DFT results

r2SCAN run on B2Eu2LaPt7 (space group R-3m) finished: volume = 17.2 Å³ per atom
LAK run on AgBiLi2 (space group F-43m) finished: density of states within about 0.4 eV of the Fermi level = 0.051 states/eV per atom
r2SCAN run on BaBi2Mg (space group I4/mmm), wavelength: 633, thickness: 10 finished: yellowness b* = -13, chroma C* = 14, share of sunlight that a flat surface absorbs = 54 %, share of daylight that a film 10 nm thick passes = 55 %, width of the hyperbolic range of photon energy = 1.23 eV
PBE+D3 run on antifluorite Li2O, (001) biaxial strain, ε = -1% finished: energy relative to the unstrained cell = 1.130 meV/atom, mean in-plane stress, positive in tension = -2.316 GPa
r2SCAN, with a core hole run on Al2Pb2Te5 (space group P-3m1), element: Te finished: mean Te 3d5/2 binding energy with a core hole = 572.40 eV, range of the Te 3d5/2 binding energies over the sites = 1.57 eV
HSE06 run on Mg6O8Pb (space group Cmmm) finished: calculated least direct gap = 3.55 eV
r2SCAN run on ordered Ba0.5Sr0.5RuO3 (space group Pmma) finished: magnetic moment = 0.40 μB per atom
PBE+D3(BJ) run on ReS4W (space group Cm), 2D form, 1 monolayer finished: cleavage energy = 0.58 J/m²
r2SCAN run on C2TaZr (space group P4/nmm) finished: volume = 12.0 Å³ per atom
r2SCAN run on TiTc2O6 (space group C2/m) finished: magnetic moment = 0.00 μB per atom
r2SCAN run on AlNiScV (space group F-43m) finished: volume = 15.0 Å³ per atom
r2SCAN run on AgAs2CuS2 (space group Pmn21) (remark: doubtful: the gap is so narrow that the bands may be crossed or inverted) finished: calculated smallest direct gap = 0.214 eV
r2SCAN run on Fe8NbZr3 (space group R3m) finished: density = 7.71 g/cm³, energy above competing phases = 15 meV/atom, cohesive energy = 5.21 eV/atom, states at Fermi level = 0.68 per eV per atom
LDA run on Ge4SSeTe2 (space group P21/m), sheet, 2 layers finished: cleavage energy = 0.58 J/m²
r2SCAN run on HgMoO4 (space group C2/c) finished: formation energy = -1.58 eV per atom
PBE+U run on La4NaNiO8 (space group Cmmm) finished: largest spin moment on one atom = 0.990 μB
r2SCAN run on N5Sc2Ti2Zr (space group C2/m) finished: density = 5.38 g/cm³, cohesive energy = 6.73 eV/atom, states at Fermi level = 0.321 per eV per atom
r2SCAN run on AuCdHo (space group P-62m) finished: density = 11.83 g/cm³, energy above competing phases = -33 meV/atom, states at Fermi level = 0.57 per eV per atom
r2SCAN run on HfSe3Te2 (space group Cmcm) finished: formation energy = -0.73 eV per atom
HSE06@PBE run on InAl2PAs2 (space group P3m1), -2.25% uniaxial strain along [1-100] finished: calculated band gap = 1.30 eV
PBEsol run on AlCu (space group R-3m) finished: density = 5.654 g/cm³, mean distance to the nearest neighbour = 2.579 Å, lattice constant a = 2.748 Å, lattice constant c = 12.20 Å, mean distance from the Al site to its 12 nearest neighbours = 2.663 Å; vs measured: AlCu (body-centered orthorhombic): density 5.13 g/cm³
r2SCAN+rVV10 run on Rb3Au3Sb2 (space group R-3m) finished: volume = 32.2 Å³ per atom; vs measured: volume 32.49 Å³/atom (diffraction)
HSE06 run on rock-salt CaS (space group Fm-3m) finished: calculated least direct gap = 4.30 eV; vs measured: smallest direct gap 5.34 eV (NaCl structure, 2 K, at X)
r2SCAN run on antifluorite Na2Se (space group Fm-3m) (remark: doubtful) finished: hole mass (harmonic mean over directions) = 0.886 m_e
r2SCAN+rVV10 run on BiTe3Y (space group P21/m) finished: density = 6.43 g/cm³, energy above competing phases = 29 meV/atom, cohesive energy = 3.83 eV/atom; vs measured: BiTe3Y (Bi2Te2S type, R-3m): density 6.7 g/cm³ (X-ray density)
r2SCAN run on Ca2NdMg4Ge4 (space group Imm2), (121) surface finished: surface energy = 0.73 J/m²
PBEsol run on SrCd (space group Pm-3m), +3.38% shear strain between [001] and [110] finished: mean distance to the nearest neighbour = 3.392 Å, shortest distance from Cd to its first shell of neighbours = 3.392 Å, longest distance from Cd to its first shell of neighbours = 3.502 Å
PBE run on B2NiV (space group Pmma) finished: density = 6.28 g/cm³, cohesive energy = 6.11 eV/atom, states at Fermi level = 0.55 per eV per atom
HSE06 run on Cl2Zn (space group P3121) finished: calculated least direct gap = 5.55 eV
r2SCAN run on CaLa5Sn2 (space group I4/mmm) finished: formation energy = -0.52 eV per atom
r2SCAN run on As2BaCsPt2 (space group P-6m2) finished: density = 7.95 g/cm³, cohesive energy = 4.10 eV/atom, states at Fermi level = 0.87 per eV per atom
r2SCAN run on hexagonal MoU2 finished: shear modulus = 82 GPa, Young's modulus = 215 GPa